[r2SCAN] CsHgCdF6 (C2/m): energy separation to the next valence band of the same spin = 0.00 eV
[r2SCAN+U] Ca2AlWO6 (P21/c): ΔHf = -3.03 eV per atom
[r2SCAN] half-Heusler TiPdSb: ΔHf = -0.56 eV per atom
[r2SCAN+rVV10] Ge4Te9 (Pca21): bulk modulus divided by modulus of rigidity = 1.53, longitudinal sound velocity = 2.26 km/s, vt = 1.33 km/s, Debye-averaged speed of sound = 1.48 km/s, characteristic Debye temperature Θ = 134 K, minimum lattice contribution to the thermal conductivity = 0.25 W/m-K
[r2SCAN] Ru4Al13 (C2/m): V/N = 15.3 Å3/atom
[r2SCAN] Cu3AgAl2 (C2/c): abs. cross section per particle volume (small sphere in water, 400–700 nm) = 17 μm²/μm³, abs. cross section per particle volume (small sphere in water, 700–1350 nm) = 3.8 μm²/μm³
[r2SCAN+rVV10] rock-salt KF(100) grown on rhombohedral RbSmSe2(0001), lattice match 2: work of interfacial separation = 0.199 J/m2, shortest distance across the interface = 2.69 Å, dipole-induced potential shift at the interface = 0.752 eV
[r2SCAN] monoclinic Ni4B3: unscreened free-electron (Drude) plasma energy = 3.06 eV, unscreened plasma energy (minimum over polarisation directions) = 2.76 eV, solar absorptivity of the opaque material = 44 %, visible light transmittance of a 10 nm film = 23 %, average imaginary part of the interband relative permittivity (800–2500 nm) = 36
[r2SCAN+rVV10] CH8GaN (C2/c): me* (DOS) = 0.91 m0, effective density of states in the conduction band at 300 K = 2.2e+19 cm^-3, CB1–CB2 separation = 0.54 eV, hole eff. mass = 3.4 m0, mh* (DOS) = 4.5 m0, effective density of states in the valence band at 300 K = 2.4e+20 cm^-3
[PBEsol] Ca7CuZn8O16 (Pmn21): largest site-resolved magnetic moment = 0.52 μB, volume magnetization μ0M = 0.00 T, energy advantage of parallel spin alignment over the best alternative arrangement = -8 meV per magnetic atom
[r2SCAN] RuCuZnGa (Pmmm): ⟨V_Bader⟩(Ru) = 16.7 Å³, ⟨V_Bader⟩(Cu) = 12.3 Å³, ⟨V_Bader⟩(Zn) = 11.2 Å³, ⟨V_Bader⟩(Ga) = 12.1 Å³
[HSE06] a-In2O3, W_In, mean value for the sites sampled (remark: this method missed its lab check; a learned potential made the glass; only 2 of 5 sites gave a value): vertical trap level above the valence band edge for q = +2 → +3 = 1.42 eV, vertical (Franck–Condon) +2 → +3 transition level below the CBM = 0.73 eV
[r2SCAN + spin-orbit coupling] Cu2MnCr3Se8 (R-3m): magnetocrystalline anisotropy energy per unit volume = -0.21 MJ/m³, magneto-crystalline anisotropy energy E_MCA = -0.090 meV per magnetic atom, magnetization due to electron spin = 0.47 T
[r2SCAN] K2Ag2TeO6 (C2/m): mean Bader charge on potassium atoms = 0.86 e, mean Bader charge on silver atoms = 0.93 e, mean Bader charge on tellurium atoms = 3.34 e, mean Bader charge on oxygen atoms = -1.15 e
[r2SCAN] GdPb3 (Pm-3m): slope of ln(magnetic moment) vs. ln(volume) = 0.08, hydrostatic bulk modulus = 54.0 GPa
[r2SCAN] BePuO4(OH) (C2/c): ΔE_hull = 159 meV/atom, cohesive energy (E_coh) = 5.08 eV per atom, ρ = 5.78 g/cm³, formation energy with SOC = -2.203 eV per atom
[PBEsol] EuCuTeF (P4/nmm): V/N = 19.3 Å3/atom
[r2SCAN] La8As4Se3S (R-3m): λ = 0.25, relative contribution of the three lowest phonon branches to λ = 3 %, superconducting transition temperature = 0.00 K, Tc (anisotropic) = 0.00 K, electronic specific heat coefficient γ including electron-phonon enhancement = 18 mJ/(K² mol of formula units), density of states at the Fermi level for both spins = 0.38 per eV per atom
[r2SCAN] Y2Ni3GaGe4 (P-4m2): bulk modulus = 120 GPa
[Boltzmann equation in PET-MAD, on a structure that the potential relaxed and DFT didn't] Ag2MgSnSe4 (I-4), temperature: 300: MLIP-BTE ⟨κ_lat⟩ at 300 K = 0.56 W/m-K, highest principal lattice thermal conductivity at 300 K from the Peierls–Boltzmann equation with a machine-learned force field = 0.60 W/m-K, phonon thermal conductivity κph in the direction where it is lowest, from the Boltzmann equation with an ML potential at 300 K = 0.49 W/m-K, MLIP-based Boltzmann-transport lattice thermal conductivity anisotropy (highest/lowest direction) at 300 K = 1.23, orientation-averaged phonon thermal conductivity at 300 K excluding phonon-isotope scattering (BTE with MLIP force constants) = 0.57 W/m-K, mode-averaged relative phonon linewidth ⟨Γ/ω⟩ (MLFF + BTE, 300 K) = 7.18 %
[r2SCAN] SrPd3O4 (Pm-3n): V/N = 12.5 Å3/atom [measured: volume = 12.36 Å³/atom (diffraction)]
[r2SCAN] AgCrHfS4 (Cm): electron effective mass m* = 0.73 m0
[r2SCAN+rVV10 with HSE06 band edges] ordered ZnTe0.8S0.2 (Imm2), Li_Zn, Wyckoff position 2a (0, 0, 0): transition level ε(-/0) measured from the VBM = 0.05 eV, transition level ε(-/0) measured down from the CBM = 1.92 eV
[HSE06 + spin-orbit coupling] ZrTi2O6 (Cm), holes: (PF/τ)_max (300 K) = 26 ×10¹⁰ W/(m K² s), (PF/τ)_max (600 K) = 33 ×10¹⁰ W/(m K² s), (PF/τ)_max (900 K) = 35 ×10¹⁰ W/(m K² s)
[r2SCAN+U shifted to the HSE06 gap] NiGaTeO6 (P-31c): ideal PCE at 0.5 μm absorber thickness (direct transitions only) = 29.2 %
[r2SCAN+rVV10 with HSE06 band edges] fcc Pt(100) on a cubic ZnAl2O4(100) substrate, lattice match 4 (remark: this method failed a lab check: a barrier's change between two metals on one substrate): ΦBn = 1.43 eV, ΦBp = 4.61 eV
[r2SCAN] NiPdAuSn (F-43m): minimum Ni–Au interatomic distance = 2.73 Å, minimum Ni–Sn interatomic distance = 2.73 Å, minimum Pd–Au interatomic distance = 2.73 Å
[r2SCAN+rVV10 with HSE06 band edges] GaSe(0001) [P63/mmc]/monoclinic Zn2V2O7(021) heterointerface: valence band offset (GaSe relative to Zn2V2O7) = 3.09 eV, conduction band offset (GaSe relative to Zn2V2O7) = 1.44 eV
[PBEsol] Al2B5N4As3 (Imm2), lattice fixed to that of Al2B5N4P3: DOS within ~0.4 eV of EF = 0.202 states/eV per atom
[r2SCAN+U] FeGeF6 (P-1), temp. 600 K: a-axis lattice thermal conductivity = 2.2 W/m-K, b-direction phonon thermal conductivity kph = 2.2 W/m-K, κL along c = 2.5 W/m-K
[r2SCAN + spin-orbit coupling] NaNbN2 (R-3m), holes: max. power factor/τ (Seebeck magnitude ≥ 100 μV/K, T = 300 K) = 17 ×10¹⁰ W/(m K² s)
[optB88-vdW] Ta4N3 (I4/mmm): DOS within ~0.2 eV of EF = 0.319 states/eV per atom